1. tetragonal YZrInGa in P4mm, #99: AM05+SOC electronic density of states near the Fermi level (within about 0.2 eV) 0.942 states/eV per atom
2. monoclinic SrIn4As2 in C2/m, #12, at the lattice parameters of BaIn4As2: N12 electronic density of states near the Fermi level (within about 0.2 eV) 0.426 states/eV per atom
3. tetragonal LuAu2Si2 in I4/mmm, #139: r2SCAN meta-GGA electronic density of states near the Fermi level (within about 0.2 eV) 0.208 states/eV per atom
4. D019 Fe3Ge in P63/mmc: BEEF-vdW electronic density of states near the Fermi level (within about 0.2 eV) 0.621 states/eV per atom, spin polarization ratio near the Fermi energy -24.06 %, largest atomic spin magnetic moment 2.239 μB; vs measured: ordered moment = 2 μB (hexagonal kagome, Mn3Sn type, for Fe)